compound & space group & method & position of the strongest Raman peak [cm⁻¹] & strongest Raman peak area as % of total spectral area & differential Raman cross section per unit volume of the strongest line [×10⁻⁹ per cm per sr] & summed Raman efficiency ΣS_i (all peaks) [×10⁻⁹ per cm per sr] & average ion-clamped dielectric constant & measured \\
\hline
ZnIn$_{2}$TiO$_{6}$ & R3, No. 146 & r2SCAN meta-GGA & 95 & 20 & 260 & 1300 & 4.83 & - \\
CuZn2InSe4 & I-42m & r2SCAN meta-GGA & 176 & 56 & 8200 & 15000 & 8.10 & - \\
Pb$_{3}$Zr$_{2}$TiO$_{9}$ & P3m1, No. 156 & r2SCAN meta-GGA & 142 & 16 & 310 & 1900 & 5.87 & - \\
bismuthinite (Bi2S3) & Pnma & r²SCAN+rVV10 and r²SCAN & 246 & 30 & 19000 & 65000 & 11.86 & electronic permittivity = 10.9 (orthorhombic) \\
ScGeTaO$_{6}$ & P4$_{2}$nm, No. 102 & r2SCAN meta-GGA & 638 & 18 & 98 & 550 & 4.60 & - \\
CaLaGaO$_{4}$ & Pnma, No. 62 & r2SCAN meta-GGA & 660 & 12 & 34 & 280 & 3.49 & - \\
Mg$_{2}$HfSnO$_{6}$ & R3, No. 146 & r2SCAN meta-GGA & 453 & 14 & 25 & 180 & 3.75 & - \\
AgZnPO$_{4}$ & P2$_{1}$/c, No. 14 & r2SCAN meta-GGA & 962 & 32 & 67 & 210 & 2.95 & - \\
Ba$_{3}$Lu$_{4}$O$_{9}$ & R3, No. 146 & r2SCAN meta-GGA & 216 & 12 & 29 & 240 & 4.02 & - \\
Sr3GeSe4 & Pmm2 & r²SCAN+rVV10 and r²SCAN & 59 & 38 & 8100 & 21000 & 6.66 & - \\
BaSrSi$_{4}$O$_{4}$N$_{4}$ & P1, No. 1 & r2SCAN meta-GGA & 397 & 18 & 26 & 140 & 3.38 & - \\
Cu2InAlSe2S2 & P1 & r2SCAN meta-GGA & 207 & 21 & 3400 & 16000 & 7.66 & - \\
berlinite (AlPO$_{4}$) & P3$_{1}$21, No. 152 & r2SCAN meta-GGA & 224 & 27 & 21 & 80 & 2.32 & electronic permittivity = 2.32 (in the basal plane, optical value quoted from Weber's handbook) \\
AgGaO2 & Pna21 & r2SCAN meta-GGA & 450 & 29 & 600 & 2100 & 4.77 & - \\